Simulation summary

Compound, Space group, Case, Theory, Volume [Å³/atom], measured
ZrS2, Fd-3m, -, DFT (r2SCAN), 23.9, -
orthorhombic iron tetraboride, #58, +2% uniaxial strain along [010], OFR2, 7.2, unstrained FeB4 (Pnnm): volume = 7.28 Å³/atom (diffraction)
monoclinic Li2Cu2TeO6, #12, -, r2SCAN+U, 10.7, -
trigonal CdZn2S3, #156, +2.4% biaxial strain in the (11-20) plane, DFT (PBEsol), 21.6, -
rhombohedral silver bismuth ditelluride, #166, started as R-3m, DFT (PBEsol), 28.0, AgBiTe2 (P-3m1): volume = 29.89 Å³/atom (diffraction)
trigonal antimony tritelluride, #164, +3% uniaxial strain along [1-100], SCAN+rVV10, 33.7, "unstrained Sb2Te3 (R-3m): volume = 31.97 Å³/atom (302 K, diffraction)"
rhombohedral HgZn4SSe4, #160, +0.5% biaxial strain in the (10-10) plane, DFT (r2SCAN), 23.4, -
orthorhombic TaV3WRu, #44, -, r2SCAN+SOC, 14.5, -
monoclinic Ni8Si2As, #12, -, DFT (r2SCAN), 11.1, -
CH3EuO7S, P43, -, r2SCAN+rVV10, 10.5, "volume = 10.66 Å³/atom (296 K, diffraction)"
pseudowollastonite-type BaGeO3, C2/c, -, hybrid DFT (HSE06), 18.3, -
tetragonal Mg5ZnSe, #123, -, HSEsol, 21.8, -